Computed values

Crystal & Symmetry & Case & Functional & Result & lab value \\
\hline
half-Heusler HfNiSn & F-43m & +3.6% biaxial strain in the (001) plane & PBEsol & lowest q = 0 optical phonon frequency ν_opt (minus sign if imaginary) 144.8 cm-1; average κL at 300 K 11.96 W/mK; κL (⊥ c, 300 K) 10.73 W/mK; lattice thermal conductivity κL along c at 300 K 14.41 W/mK; average lattice thermal conductivity of the isotopically pure crystal at 300 K 12.37 W/mK & unstrained HfNiSn (F-43m): thermal conductivity = 12 W/(m K) (300 K); unstrained HfNiSn (half-Heusler, F-43m): thermal conductivity = 6.7 W/(m K) (298 K) \\
HoOI & P4/nmm & - & r²SCAN+rVV10 & calculated density 7.38 g/cm3; formation energy ΔEcp relative to the most competing phases -149 meV per atom & - \\
Na2MnTiS4 & P2/m & - & r2SCAN & calculated density 3.06 g/cm3; atomisation energy per atom 4.14 eV per atom; total DOS at the Fermi energy 0.173 per eV per atom & - \\
PtAgCu2 & I-4m2 & - & AM05 & electronic density of states near the Fermi level (within about 0.2 eV) 0.353 states/eV per atom; average vF 7.443 10⁵ m/s & - \\
CuAu-ordered Ga0.5Al0.5As & P-4m2 & - & r2SCAN & cell volume per atom 22.8 A^3/atom & - \\
LaOBr & R-3m & - & r²SCAN+rVV10 & cell volume per atom 24.3 A^3/atom & LaOBr (P4/nmm): volume = 21.31 Å³/atom (diffraction) \\
hcp Mg & - & biaxial ε∥ = +3%, (0001) plane & PET-OMAD-S (machine-learned potential) & cell volume per atom 23.4 A^3/atom & unstrained Mg (P63/mmc): volume = 23.24 Å³/atom (diffraction) \\
SnSiC2 & P3m1 & Ge substituting for Si (site 1 of 3), 1 in 9 & PBEsol & computed maximum gap around the Fermi energy 0.719 eV; computed E_LUMO − E_HOMO 0.719 eV & - \\
Sm3Hg5 & P-62m & - & r2SCAN & calculated density 11.56 g/cm3; total DOS at the Fermi energy 0.633 per eV per atom & - \\
LiNi2P2 & I4/mmm & - & PBEsol & e-ph-limited resistivity at 300 K, minimised over current direction 17.02 uOhm cm; resistivity anisotropy ρ_max/ρ_min 1.20; phonon-limited electrical resistivity at 77 K from the Ziman formula 2.52 uOhm cm; temperature coefficient of the phonon-limited resistivity at 300 K 0.39 % per K; electron momentum relaxation time at 300 K (Drude model) 12.4 fs; DFT-PBEsol intraband plasma frequency 4.53 eV & - \\
La2MnTiO6 & Fm-3m & - & r²SCAN+U & computed bandgap 0.98 eV & - \\
halite (NaCl) & - & - & PBEsol & electron band mass 0.39 m₀ & - \\
θ-TaN & P-6m2 & uniaxial strain ε = +0.75% along [1-100] & PET-OMat-S (machine-learned potential) & strain energy Es 1.088 meV per atom; uniaxial tensile stress (negative in compression) 4.259 GPa & - \\
AuAg2Sb & P3m1 & - & SCAN & electronic density of states near the Fermi level (within about 0.2 eV) 0.322 states/eV per atom & - \\
Au2HgP2 & Cmcm & - & r²SCAN+rVV10 & computed bandgap 0.00 eV & - \\
Ba2SrO3 & Immm & - & HSE06 & computed Eg^dir 3.50 eV & - \\